Simulation summary

When As2O3 (P21) is calculated with r2SCAN+rVV10, the shear modulus of elasticity is 13.8 GPa, the Young's modulus is 33.8 GPa, the Poisson's ratio ν is 0.22, the crystallographic density Dx is 4.12 g/cm3, the bulk modulus is 17.2 GPa and the universal anisotropy index A^U is 1.9. In the lab, As2O3 (P21/c) shows a bulk modulus of 21 GPa (synchrotron powder diffraction in helium to 30 GPa). In the lab, As2O3 (amorphous) shows a shear modulus of 4.5 GPa, a Young's modulus of 11.9 GPa and a Poisson's ratio of 0.32. In the lab, As2O3 (cubic, Fd-3m) shows a density of 3.87 g/cm³.